Calculated properties

Calculations on Li₂Si₂O₅ (space group C2/c) with r²SCAN yield a bulk modulus B0 of 59 GPa.
With PET-OMAD-S (machine-learned potential), we obtain for ZnCaC₂O₆ (space group R3̄) a bulk modulus B0 of 97 GPa.
Calculations on MgGeN₂ (space group R3̄m) with PET-MAD-S 1.6 (machine-learned potential) yield a bulk modulus B0 of 208 GPa.
With r²SCAN, we obtain for Re₄VB₃ (space group I4/mcm) a bulk modulus B0 of 368 GPa.
With r²SCAN, we obtain for Mo₃Nb (space group P2/m) a bulk modulus B0 of 248 GPa.
With GGA-PBEsol, we obtain for Al₂CuRh (space group Fm3̄m) a bulk modulus B0 of 170 GPa.
Calculations on Pd₄CaSrP₄ (space group Cmmm) with GGA-PBEsol yield a bulk modulus B0 of 123 GPa.
With r²SCAN, we obtain for Co₄CaKAs₄ (space group P4/mmm) (spin-paired calculation) a bulk modulus B0 of 65 GPa.
Calculations on Cs2HF (space group P4/mmm) with LDA yield a bulk modulus B0 of 22 GPa.
Calculations on alpha-CdSO₄ (space group Pmn2₁) with r2SCAN+rVV10 yield a bulk modulus B0 of 80 GPa.
With GGA-PBEsol, we obtain for ordered Na₀.₇₅Li₀.₂₅F (space group Pm3̄m) a bulk modulus B0 of 54 GPa.
As measured, PbS (Fm-3m) has a bulk modulus of 58.6 GPa (galena, single crystal, 298 K, adiabatic). With RPBE, we obtain for galena (PbS) (space group Fm-3m) a bulk modulus B0 of 49 GPa.
In the lab, unstrained CdSe (wurtzite, P63mc) shows a bulk modulus of 53 GPa. With GGA-PBEsol, we obtain for zinc-blende CdSe (space group F-43m) (-0.8% biaxial strain in the (001) plane) a bulk modulus B0 of 53 GPa.
With GGA-PBE, we obtain for OsTa₅B₄ (space group P4/m) a bulk modulus B0 of 283 GPa.
With GGA-PBEsol, we obtain for TaSiC₂ (space group R3m) a bulk modulus B0 of 209 GPa.
Calculations on Cs2PtHg (space group P-3m1) with r2SCAN+rVV10 yield a bulk modulus B0 of 22 GPa.